First-principles data

ordered BaIn$_{0.5}$Ga$_{0.5}$ (Amm2); DFT (r2SCAN); volume-normalised absorption cross-section of a small spherical particle in water over 400–700 nm: 21 μm²/μm³; volume-normalised absorption cross-section of a small spherical particle in water over 700–1350 nm: 6.7 μm²/μm³
barium disulfide (Immm), (010) plane strained biaxially by +1.2%; WC; average volume per atom: 30 Å^3/atom; vs measured: unstrained BaS2 (C2/c): volume = 29.04 Å³/atom (diffraction)
In$_{2}$CuAgSe$_{4}$ (I$\bar{4}$2m); r2SCAN+rVV10; ΔH$_{f}$: -0.5 eV/atom
NdSBr (P21/c); r2SCAN+rVV10; one-dimensional rms displacement of Nd atoms at 298 K: 0.094 Å; one-dimensional rms displacement of S atoms at 298 K: 0.099 Å; one-dimensional rms displacement of Br atoms at 298 K: 0.131 Å